{"formula": "TiAlN", "sg": "I-4m2", "xc": "DFT (PBEsol)", "softest optical mode frequency at q = 0 (negative if unstable) [1/cm]": 144.9}
{"formula": "B2 RuAl", "sg": "Pm-3m", "xc": "DFT (PBEsol)", "mean atomic volume [Å³/atom]": 13.2, "experiment": "volume = 13.39 Å³/atom (diffraction)"}
{"formula": "KLi6AsSe2", "sg": "P4/nmm", "xc": "hybrid DFT (HSE06)", "computed minimum direct energy gap [eV]": 2.51}
{"formula": "Rb3PbSc2O4", "sg": "P1", "xc": "r2SCAN+rVV10", "net spin moment [μ_B/atom]": 0.00}